Computed values

compound & symmetry & case & theory & remark & result & observed \\
\hline
cubic Bi₁₂SnO₂₀ & I23 & interstitial hydrogen atom & HSE06 hybrid DFT & - & (+1/-1) thermodynamic transition level above the valence band edge 3.02 eV; (+1/-1) thermodynamic transition level below the conduction band edge 0.49 eV & - \\
SrHCl & P4/nmm & at 300 K & r2SCAN meta-GGA & - & lattice thermal conductivity along the a axis within a single 100 nm grain 3.9 W/m-K; lattice thermal conductivity κ_L of an individual 100 nm crystallite along the b axis 3.9 W/m-K; intragrain lattice thermal conductivity along c for a grain size of 100 nm 2.6 W/m-K & - \\
La2In3Al & Fmmm & Zr substituting for La (14-fold site), 1 in 12 & DFT (PBEsol) & - & N(E) within ~0.4 eV of E_F 0.544 states/eV per atom & - \\
tetragonal Li₃NbO₄ & I4̄2m & - & HSE06 hybrid DFT & - & calculated bandgap energy 7.09 eV & - \\
HfMnAl2 & Cmcm & - & r2SCAN meta-GGA & - & log-log slope of magnetic moment versus volume 1.00; K 117 GPa & - \\
ScRhGe & P-62m & - & Meep, on r2SCAN & - & polarization extinction ratio (PER) of the wire grid at 365 nm 29.4 dB; wire-grid transmittance T at λ = 365 nm 66 % & - \\
Ca2IrZn7 & P-4m2 & - & r2SCAN meta-GGA & - & reflectivity at 450 nm 61 %; reflectivity at 550 nm 70 %; reflectivity at 633 nm 72 %; reflectivity at 650 nm 73 % & - \\
monoclinic LaCuSe₂ & P2₁/c & missing copper atom, in the growth regime where the defect forms most readily & r2SCAN with HSE06 band edges & - & formation energy with the Fermi level at midgap -0.20 eV & - \\
orthorhombic CaYNi₄In₂ & Pmm2 & - & r2SCAN meta-GGA & - & ε_2 at 0.5 eV excluding the intraband (Drude) term 77; ε_2 at 0.75 eV excluding the intraband (Drude) term 52; ε_2 at 1 eV excluding the intraband (Drude) term 32; ε_2 at 1.25 eV excluding the intraband (Drude) term 26; ε_2 at 1.5 eV excluding the intraband (Drude) term 20; ε_2 at 2 eV excluding the intraband (Drude) term 18 & - \\
Ba5SSe4 & Immm & +2.4% uniaxial strain along [010], other dimensions held & DFT (PBEsol) & - & strain energy per atom 5.278 meV atom⁻¹; applied uniaxial stress (σ > 0 for tension) 1.940 GPa & - \\
rhombohedral AgInSn₂ & R3m & 119Sn Mössbauer spectrum & r2SCAN meta-GGA & - & average Mössbauer isomer shift (IS) referenced to CaSnO₃ or SnO₂ 2.55 mm/s & - \\
cubic Sc₃InO₆ & Ia3̄ & - & r2SCAN meta-GGA & - & average volume per atom 12.2 Å^3/atom & - \\
SnGeSi4N8 & Pm & -1% uniaxial strain along [100] & HSE06@PBE & - & calculated minimum direct energy gap 4.387 eV & - \\
cubic Ba₄Re₆O₁₉ & I23 & - & r2SCAN meta-GGA & - & calculated bandgap energy 0.00 eV & - \\
BaIrAl & Pnma & - & r2SCAN meta-GGA & - & electric field gradient V_zz at Ba 3.46 ×10²¹ V/m²; Ba quadrupolar coupling magnitude 19.8 MHz; max. NQR freq. (Ba) 9.90 MHz; electric field gradient V_zz at Al 3.41 ×10²¹ V/m²; aluminum electric field gradient (EFG) asymmetry parameter 0.11 & - \\
K2UPu2S6 & C2/m & - & r2SCAN+rVV10 & - & μ_0M 0.44 T & - \\
tetragonal LaPd₂BiAs & P4/nmm & - & r2SCAN meta-GGA & - & unscreened intraband plasma energy 3.78 eV; minimum unscreened plasma energy over polarizations 2.61 eV; lowest-energy plasmon 11.55 eV; solar absorptance of an opaque sample 45 %; visible light transmission (VLT) through a 10 nm film 27 %; energy width ΔE of the hyperbolic window 0.00 eV & - \\
cubic Cs₂CdSnBr₆ & Fm3̄m & - & HSE06 hybrid DFT & - & average volume per atom 37.3 Å^3/atom & - \\
L12 Pd₃Sn & Pm3̄m & - & r2SCAN meta-GGA & - & average volume per atom 16.1 Å^3/atom & volume 15.71 Å³/atom (diffraction) \\
hexagonal RbPtP & P6̄m2 & - & r2SCAN+rVV10 & - & energy width ΔE of the hyperbolic window 1.12 eV; average interband contribution to Im(ε) in the 800–2500 nm range 2.0 & - \\
tetragonal Mg₂NiRh₅B₂ & P4/mbm & dilute Cr solute & r2SCAN meta-GGA & it replaces Ni & solution energy E_sol at solute saturation -0.14 eV; volume change 3.6 Å³ per solute atom; impurity magnetic moment -2.7 Bohr magnetons & - \\
kyawthuite (BiSbO₄) & - & chromium substitutional on antimony & r2SCAN with HSE06 band edges & - & ZPL energy for hole capture by the -2 charge state 2.38 eV; reorganisation energy λ for hole capture by a centre of charge -2 0.67 eV; mean phonon energy of the q → q + 1 hole-capture transition with q = -2 68 meV; HR factor S, lower limit (h⁺ capture, charge state -2) 9.9; classical barrier ΔE_b for non-radiative hole capture in the -2 charge state 1.09 eV; PL peak position for radiative hole capture by the -2 charge state 1.71 eV & - \\
cubic TiCoIrIn & F4̄3m & - & r2SCAN meta-GGA & - & K_0 187 GPa & - \\
monoclinic La₂SnBi₆ & C2/m & - & r2SCAN+rVV10 & - & ε_2 at 3 eV excluding the intraband (Drude) term 14; ε_2 at 5 eV excluding the intraband (Drude) term 6.6 & - \\